Simulation summary

| Compound | Symmetry | Functional | Remark | Volume [Å³/atom] | measured |
|---|---|---|---|---|---|
| MgBe3S2Te2 | Amm2, no. 38 | PET-OMAD-S (machine-learned potential) | - | 20.0 | - |
| MnAlO3 | R-3 | DFT (r2SCAN) | not the ground state | 9.3 | - |
| BaTaSe3 | P63/mmc, no. 194 | r2SCAN+rVV10 | - | 26.1 | - |
| BaAuSn | Pnma | hybrid DFT (HSE06) | - | 28.9 | - |
| ordered MnGa0.5Al0.5Si | P4mm, no. 99 | DFT (r2SCAN) | - | 11.9 | - |
| AgLa2Y | P4/mmm, no. 123 | optB88-vdW | - | 30.2 | - |
| K4Ce3AgS8 | R-3m | r2SCAN+rVV10 | - | 26.3 | - |
| Sc6Zn2CO | Fm-3m, no. 225 | AM05 | - | 16.9 | - |
| ordered Zr3In0.25Al0.75 | P4/mmm, no. 123 | DFT (r2SCAN) | - | 21.3 | - |
| rock salt strontium sulphide | - | DFT-PBEsol | - | 26.6 | volume = 27.14 Å³/atom (diffraction) |
| m-Nb12O29 | - | DFT (r2SCAN) | - | 14.1 | volume = 13.96 Å³/atom (diffraction) |
| SbScSeTe2 | R3m | r2SCAN+D3(BJ) | - | 28.8 | - |